Simulation summary

Au (111) with a Pd13Te3 (111) overlayer; r2SCAN+rVV10; interface separation energy: 2.51 J m⁻²; minimum distance across the interface d_min: 2.65 Å; work function difference (Pd13Te3 minus Au): -0.461 eV
rhombohedral B4C; DFT (r2SCAN); energy above the convex hull: 78 meV atom⁻¹; cohesive energy per atom: 6.52 eV/atom; density: 2.49 g/cc [experimental value: cohesive energy = 3020 kJ/mol, or 6.26 eV per atom, density = 2.52 g/cm³ (pore-free)]
UNi2Si2 (space group P4/nmm); DFT (r2SCAN) (remark: doubtful); mean atomic volume: 14.7 Å³/atom [experimental value: UNi2Si2 (I4/mmm): volume = 15.01 Å³/atom (diffraction)]
TiRuIr6 (space group P4/mmm); DFT (r2SCAN); Bader partial charge averaged over Ti sites: 1.62 e; Bader partial charge averaged over Ru sites: 0.41 e; Bader partial charge averaged over Ir sites: -0.34 e